Calculated properties

Ca3Cd8 (space group Immm); r2SCAN meta-GGA; average volume per atom: 24.9 Å3/atom
PbSr$_{3}$O$_{4}$ (space group #38), +3% biaxial strain in the (100) plane; PET-OMat-S (machine-learned potential); average volume per atom: 18.7 Å3/atom
barium metasilicate (space group #14); r2SCAN meta-GGA; average volume per atom: 15.4 Å3/atom
ordered Sc$_{0.25}$In$_{0.75}$N (space group #8); r2SCAN+rVV10; average volume per atom: 15.2 Å3/atom
L12 Rh$_{3}$Ti; r2SCAN meta-GGA; average volume per atom: 13.9 Å3/atom [expt.: volume = 13.96 Å³/atom (diffraction)]
Ti$_{8}$O$_{2}$N$_{3}$ (space group #12); r2SCAN meta-GGA; average volume per atom: 11.4 Å3/atom
Al$_{4}$InP$_{2}$Sb$_{3}$ (space group #160); PET-OMat-S (machine-learned potential); average volume per atom: 27.3 Å3/atom
ordered SiS$_{0.5}$Te$_{1.5}$ (space group #8); SCAN+rVV10; average volume per atom: 33.0 Å3/atom